Simulation summary

1. tetragonal TmMn2Ge2 [I4/mmm], biaxially strained by +1.5% in the (110) plane: PBEsol cell length a 3.897 angstrom, lattice parameter c 10.85 angstrom, crystal density 8.555 g/cm^3, average nearest-neighbour interatomic distance 2.529 angstrom, shortest Mn–neighbor distance in the first coordination shell 2.406 angstrom, maximum first-shell bond length around manganese 2.406 angstrom; vs experimental value: unstrained TmMn2Ge2 (I4/mmm): a = 3.954, c = 10.823 Å (polycrystal, 300 K, powder X-ray diffraction)
2. Mg2CoGa3 [Cmcm]: r²SCAN logarithmic volume derivative of the magnetic moment 9.61, bulk modulus 79.7 GPa